When the (21-31) surface of Zn2SiO4 [R-3] (ending in Zn over Zn and 3 O, from the bulk band edges) is calculated with r²SCAN, the surface ionization energy is 7.6 eV. We ran r²SCAN on Ca1 H1 O9 Sc1 Si3 [P-1] and found that its electron density of states mass is 10 m_e, its effective density of conduction states at 300 K is 8e+20 per cm³, its distance to the next conduction band is 0.00 eV, its hole mass is 7.2 m_e, its hole density of states mass is 7.8 m_e and its effective density of valence states at 300 K is 5.5e+20 per cm³. When unstrained Mg1 N2 Sn1 (alloy, Fm-3m) is measured, the band gap is 2.3 eV. We ran HSE06 on Mg1 N2 Sn1 [I-42d] (-2% uniaxial strain along [100]) and found that its calculated smallest direct gap is 2.148 eV. When Ir$_{Sn}$ in columbite-type SnO$_{2}$ (1 in 8) is calculated with GGA-PBEsol, the net spin moment of the cell is 1.001 μB and the largest spin moment on one atom is 0.497 μB. When In7 Te10 [R32] is calculated with r2SCAN+rVV10, the lattice thermal conductivity along a at 300 K by the Boltzmann equation in r2SCAN is 0.51 W/(m K), the lattice thermal conductivity along b at 300 K by the Boltzmann equation in r2SCAN is 0.51 W/(m K), the lattice thermal conductivity along c at 300 K by the Boltzmann equation in r2SCAN is 0.68 W/(m K), the free path beyond which half of the heat is carried at 300 K by the Boltzmann equation in r2SCAN is 88.7 nm, the mean lattice thermal conductivity with one isotope of each element at 300 K by the Boltzmann equation in r2SCAN is 0.57 W/(m K) and the share of the heat-carrying phonons' scattering that is by four-phonon collisions at 300 K by the Boltzmann equation in r2SCAN is 21.7 %. We ran r²SCAN on Pd2 Sc7 Se2 [Imm2] and found that its volume is 21 Å³/atom. We ran r2SCAN+rVV10 on Au2 La6 N1 P1 [P2$_{1}$/c] and found that its states at Fermi level with spin-orbit coupling is 0.70 per eV per atom. We ran HSE06 on Ba1 Mn1 O8 Se2 [R-3] and found that its electronic permittivity is 3.00, its refractive index is 1.73, its birefringence is 0.041, its reflectance below the gap is 0.072 and its electronic polarisability is 16.3 Å³ per formula unit. We ran OFR2 on Al1 O3 Sr1 [Pm-3m] and found that its density of states within about 0.2 eV of the Fermi level is 0.756 states/eV per atom. We ran r2SCAN+rVV10 on Si$_{3}$N$_{4}$(10-10) [P31c] deposited on Ba$_{3}$P$_{14}$(10-1) [P2$_{1}$/c] and found that its work of separation is 1.09 J/m², its shortest distance across is 1.70 Å and its interface dipole is 1.42 eV. When P63mc CuI(10-10) on P-3m1 PtS2(0001) is calculated with r2SCAN+rVV10 with HSE06 band edges, the valence offset (film less substrate) is 0.45 eV and the conduction offset (film less substrate) is 1.84 eV. We ran GGA-PBEsol on Ba2 N1 O3 Ta1 [Cmcm] and found that its shear modulus (Hill average) is 59.65 GPa, its Young's modulus (Hill average) is 153.6 GPa, its Poisson's ratio (Hill average) is 0.287, its longitudinal speed of sound in a polycrystal is 5.094 km/s and its transverse speed of sound in a polycrystal is 2.784 km/s. When Cl11 Cs1 Zn5 [C2/m] is calculated with HSE06, the calculated least direct gap is 5.40 eV and the calculated band gap with spin-orbit coupling is 5.30 eV. When P4/mmm PdHg(110) on Pnma Ir2Si(001) is calculated with r2SCAN+rVV10, the work of separation is 2.66 J/m², the shortest distance across is 2.35 Å and the contact potential is -0.47 eV. We ran HSE06+D3(BJ) on a 2D form of Mo1 Se6 V1 W1 [Cm] (2 layers) (remark: doubtful) and found that its surface ionization energy is 5.6 eV. We ran GGA-PBEsol on Al4 Lu1 Nb1 [F-43m] and found that its lowest optical phonon at the zone centre (negative if imaginary) is 128.7 cm⁻¹.